Computed values

When triclinic Br$_2$Cu$_2$HgI$_2$ (space group P1) is calculated with HSE03+SOC, the theoretical energy band gap is 1.48 eV.

When hexagonal Ca$_2$CuInP$_2$ (space group P$\bar{6}$m2) is calculated with HSE06, the theoretical energy band gap is 0.00 eV.

When tetragonal Bi$_2$La$_4$SnTe (space group I$\bar{4}$m2) is calculated with r2SCAN+rVV10, the theoretical energy band gap is 0.00 eV.

We ran HSE06 on orthorhombic Pb$_3$Si$_5$ (space group Pmm2) and found that its theoretical energy band gap is 0.00 eV.

We ran r2SCAN on monoclinic Ge$_2$STe (space group P2$_1$/m) and found that its theoretical energy band gap is 0.59 eV.

We ran r2SCAN+rVV10 on orthorhombic K$_2$Se$_3$Zr (space group Cmcm) and found that its theoretical energy band gap is 1.48 eV.

When monoclinic Ba$_2$GaSe$_4$ (space group P2$_1$/c) is calculated with PBE, the theoretical energy band gap is 1.10 eV. In the lab, it shows a band gap of 1.63 eV (UV/vis/NIR diffuse reflectance).

We ran r2SCAN+rVV10 on rhombohedral Ag$_3$CuS$_2$ (space group R$\bar{3}$m) and found that its theoretical energy band gap is 1.68 eV. Experimentally, Ag3CuS2 (I41/amd) has an optical gap of 1.05 eV (at room temperature, by diffuse reflectance, on a powder).

We ran HSE06 on tetragonal calcium tetrafluoroberyllate (space group I4$_1$/amd) and found that its theoretical energy band gap is 10.37 eV.

We ran HSE06 on triclinic F$_6$LuNa$_2$ (space group P1) and found that its theoretical energy band gap is 2.44 eV.

When orthorhombic C$_4$H$_4$N$_2$O$_{10}$V$_4$Zn (space group Cmcm) is calculated with HSE06, the theoretical energy band gap is 1.61 eV.

We ran HSE06 on rhombohedral sodium indate (space group R$\bar{3}$m) and found that its theoretical energy band gap is 3.59 eV. Measurements on it find a band gap of 3.9 eV (rhombohedral delafossite, powder, diffuse reflectance spectroscopy).

When monoclinic ClPTa (space group Cm) is calculated with LDA, the theoretical energy band gap is 0.00 eV.

When trigonal IrNaSe$_2$ (space group P$\bar{3}$m1) is calculated with DD-r2SCANH with spin-orbit coupling, the theoretical energy band gap is 1.73 eV.

When tetragonal AsNi$_6$Si (space group P4/mmm) is calculated with HISS, the theoretical energy band gap is 0.00 eV.

When orthorhombic actinium sesquisulfide (space group Pnma) is calculated with HSE06, the theoretical energy band gap is 1.98 eV.